r²SCAN+rVV10 predicts that tetragonal RbClF (space group I4/mmm) has an enthalpy of formation of -2.06 eV atom⁻¹.
DFT (r2SCAN) predicts that HfBCl (space group P-3m1) has a crystallographic density Dx of 7.93 g/cm³, a formation energy ΔEcp relative to the most competing phases of 76 meV atom⁻¹, a cohesive energy (E_coh) of 6.06 eV atom⁻¹ and a total density of states (TDOS) at EF of 0.20 per eV per atom.
r²SCAN+rVV10 predicts that monoclinic KHgSbS3 (space group P21/c) has an enthalpy of formation of -0.62 eV atom⁻¹.
DFT (PBEsol) predicts that trigonal GaBP2 (space group P3m1) (remark: doubtful) has an average ε∞ of 10.51 and a long-wavelength index of refraction (isotropic average) of 3.241.
Experiment gives unstrained NaCl (Fm-3m) a band gap of 8.97 eV. GW (G₀W₀@PBE) gives rocksalt table salt (space group Fm-3m) (+1.5% biaxial strain in the (001) plane) a calculated electronic band gap of 7.98 eV.
DFT (r2SCAN) gives anti-Ruddlesden-Popper Na4OI2 (remark: without LO-TO splitting) a highest Γ-point phonon frequency of 380 cm^-1.
r²SCAN, of the electrons alone, at long wavelengths predicts that SnGe2N4 (space group Fd-3m) has an index of refraction (n) of 2.623 and a birefringence of 0.000.
DFT (r2SCAN) predicts that hexagonal V4SeS3 (space group P-6m2) has a largest atomic magnetic moment of 2.26 μB and a saturation magnetization of 0.00 T.
Measurements on unstrained SiC (3C, F-43m) find a smallest direct gap of 6.0 eV (298 K). GW (G₀W₀@PBE) gives wurtzite silicon carbide (+3% biaxial strain in the (0001) plane, other dimensions held) a calculated smallest direct gap of 4.587 eV.
DFT (r2SCAN) predicts that rhombohedral Li2MgTiO3 (lithium magnesium titanium oxide) (space group R3m) has a net magnetization of 0.00 μB per atom.
hybrid DFT (HSE06) predicts that tetragonal bismuth oxysulfide (space group I4/mmm) has a calculated electronic band gap of 1.51 eV.
In the lab, ZnSe (P63mc) at ambient pressure shows a volume of 22.39 Å³/atom (diffraction). PET-OMat-S (machine-learned potential) predicts that wurtzite zinc(II) selenide (space group P63mc) (at 1 GPa) has a V/N of 23.2 Å3/atom.
PBE0@PBE predicts that antifluorite rubidium sulphide (+1.6% biaxial strain in the (001) plane, other dimensions held) has a calculated electronic band gap of 3.66 eV.
DFT (r2SCAN) predicts that hexagonal Tc2PH (space group P63/mmc) has a calculated electronic band gap of 0.00 eV.
When CrF3 (rhombohedral, R-3c) is measured, the density is 3.8 g/cm³. r²SCAN+U gives CrF3 (space group Pnma) a crystallographic density Dx of 3.79 g/cm³ and a formation energy ΔEcp relative to the most competing phases of 5 meV atom⁻¹.
PBE0 gives trigonal ScInAlN3 (scandium indium aluminum nitride) (space group P3m1) a calculated electronic band gap of 3.67 eV.
PW91 predicts that tetragonal InGa2AlAs4 (indium gallium aluminum arsenide) (space group P-4m2) (-1.2% uniaxial strain along [100]) has a calculated electronic band gap of 0.16 eV.
DFT (r2SCAN) predicts that BaZn3S4 (space group I-4m2) has a net magnetization of 0.00 μB per atom.
PBE+D3(BJ) predicts that a sheet of SnSb2Se2Te2 (two layers, turned 180°, Te over Se) has an interlayer binding energy of the bilayer of 0.422 J m⁻².
DFT (r2SCAN) predicts that NaCo3O6 (space group Cmcm) has a largest atomic magnetic moment of 0.90 μB, a saturation magnetization of 0.00 T, an absolute spin polarisation at the Fermi level of 0.0 % and an energy by which FM order is favored over the best competing order of -15 meV per magnetic atom.
SCAN predicts that a sheet of niobium diselenide (+2.4% biaxial strain in its plane) has a calculated electronic band gap of 0.00 eV.
DFT (r2SCAN) predicts that hexagonal Lu2Fe3Al intermetallic (space group P63/mmc) has a calculated electronic band gap of 0.00 eV.
DFT (r2SCAN) predicts that orthorhombic NaCuCd intermetallic (space group Imma) has an enthalpy of formation of 0.03 eV atom⁻¹.
EAM (force field) gives cubic TiWTaAl intermetallic (space group F-43m) a lowest optical-branch frequency at the BZ center (negative for an imaginary mode) of 127.7 cm^-1.
DFT (PBEsol) gives ScGaN2 (space group P3m1) a lowest optical-branch frequency at the BZ center (negative for an imaginary mode) of 144.8 cm^-1, an isotropic average of the lattice thermal conductivity tensor at 300 K of 47.60 W m-1 K-1, a κL perpendicular to c at 300 K of 52.74 W m-1 K-1 and a mean phonon thermal conductivity κph at 300 K, excluding phonon-isotope scattering of 49.00 W m-1 K-1.
r²SCAN+rVV10 predicts that cubic PdP4S6 (space group F-43m) has a crystallographic density Dx of 2.59 g/cm³ and a cohesive energy (E_coh) of 3.63 eV atom⁻¹.
DFT (r2SCAN) gives cubic Y3Al intermetallic (space group Pm-3m) a modulus of rigidity of 32 GPa and an elastic modulus of 80 GPa.
As measured, EuIrAl4Si2 (P4/mmm) has a saturation moment per atom of 0.875 μB (tetragonal ordered KCu4S3-type, single crystal, 2 K, isothermal magnetization). DFT (r2SCAN) gives EuIrAl4Si2 (space group P4/mmm) a net magnetization of 0.00 μB per atom.
DFT (r2SCAN) predicts that BaAlGeH (space group P3m1) (-1% biaxial strain in the (0001) plane) (remark: doubtful) has a directional harmonic mean hole mass ⟨1/mh*⟩⁻¹ of 0.383 m_0.
DFT (PBEsol) predicts that tetragonal RbNaMg2F6 (rubidium sodium magnesium fluoride) (space group I4mm) (remark: without LO-TO splitting) has a highest Γ-point phonon frequency of 489 cm^-1.
DFT (PBE) gives LaIr3B2 (space group P6/mmm) an enthalpy of formation of -0.63 eV atom⁻¹.
DFT (PBEsol) predicts that 3R-calcium disilicide (-2.4% uniaxial strain along [11-20]) has an electronic density of states near the Fermi level (within about 0.2 eV) of 0.245 states/eV per atom, a mean magnitude of the group velocity on the Fermi surface of 4.111 10⁵ m/s, a direction-averaged Drude plasma frequency of 2.494 eV, an orientationally averaged ρλ figure of merit of 37.86 10⁻¹⁶ Ω m², an E_strain of 4.782 meV atom⁻¹ and a tension-positive uniaxial stress of -3.030 GPa.